Computed values

Task: estimate the r2SCAN result for Sr₅NbN₅ (Pbcm).
Answer: bulk over shear modulus 2.13, longitudinal sound speed 5.19 km/s, transverse sound speed 2.79 km/s, mean sound speed 3.11 km/s, Debye temperature 347 K and minimum lattice thermal conductivity 0.84 W/(m K)

Q: What does r2SCAN+rVV10 with HSE06 band edges give for a cubic YSe(100)/cubic SrO(100) Schottky contact (remark: this method failed a lab check: a barrier's change between two metals on one substrate)?
A: The electron barrier is 0.919 eV and the hole barrier is 3.86 eV.

Task: estimate the rigid-ion Morse (force field) result for Ba3NiO4 (R-3c) (+0.5% biaxial strain in the (0001) plane).
Answer: energy relative to the unstrained cell 0.376 meV/atom and mean in-plane stress, positive in tension 0.635 GPa

Q: What does r2SCAN give for Sc2AuAs (Cmcm)?
A: The nearest neighbours (Sc–As) is 2.64 Å and the nearest neighbours (Sc–Au) is 2.78 Å.

Q: What does HSE06 give for CaMn₂As₂ (I4/mmm)?
A: The calculated band gap is 0.71 eV.

Task: estimate the r2SCAN result for Hf₂WC₃ (P6₃/mmc).
Answer: volume 11.6 Å³ per atom

Measurements on unstrained KNbO3 (R3m) find a highest zone-centre phonon of 600 cm⁻¹ (A1(TO) frequency).
Task: estimate the r2SCAN result for rhombohedral KNbO₃ (R3m) ((112̄0) biaxial strain, ε = +2.4%) (remark: without LO-TO splitting).
Answer: highest zone-center phonon 620 cm⁻¹

Q: What does LDA give for NaCd₄As₃ (R3̄m)?
A: The density of states within about 0.2 eV of the Fermi level is 0.043 states/eV per atom.

Q: What does PBEsol, from the optical spectrum give for Ti₇O₈N₃ (C2/m) (wavelength: 555, thickness: 200)?
A: The plasma energy of the free electrons is 2.94 eV.

Q: What does r2SCAN+rVV10 give for Mg₅InBi₄ (C2/m)?
A: The mean Bader basin volume (Mg) is 8.9 Å³, the mean Bader basin volume (In) is 26.7 Å³ and the mean Bader basin volume (Bi) is 55.5 Å³.

Q: What does r2SCAN+rVV10 give for glassy Si₀.₇Ca₀.₂₄B₀.₀₆O₁.₃₄₆N₀.₂₅₆ (remark: a learned potential made the glass)?
A: The harmonic heat capacity (500 K) is 0.942 J/(g K) and the harmonic heat capacity (600 K) is 1.00 J/(g K).

Task: estimate the r2SCAN+rVV10 result for tetragonal FePd(101) with a trigonal Ta₂C(0001) overlayer.
Answer: work of separation 4.79 J/m², shortest distance across 2.54 Å and contact potential 0.333 eV

Q: What does r2SCAN give for LaAgZn11 (C2/m)?
A: The states at the Fermi level per eV per atom of its element (La 5d) is 0.74, the states at the Fermi level per eV per atom of its element (La 4f) is 0.081, the states at the Fermi level per eV per atom of its element (Ag 4d) is 0.037 and the states at the Fermi level per eV per atom of its element (Zn 3d) is 0.006.

Task: estimate the HSE06 result for Ba₄HfTi₃O₁₂ (I4mm).
Answer: formation energy -3.28 eV per atom

Task: estimate the r2SCAN result for the LaCr₂Al₂₀ (110) surface (Fd3̄m) (terminated by half a layer of CrAl, with 2 Al beneath).
Answer: work function 4.27 eV

Task: estimate the HSE06 result for SrSn₂Te₃ (Immm).
Answer: formation energy -0.80 eV per atom